Computed values

rock salt CaSe in Fm$\bar{3}$m, #225 (under 6 GPa) was studied in r²SCAN (remark: without LO-TO splitting), where its top zone-centre optical mode equals 218 cm-1. As measured, CaSe (Fm-3m) at ambient pressure has a highest zone-centre phonon of 168 cm⁻¹ (single crystal, infrared reflection).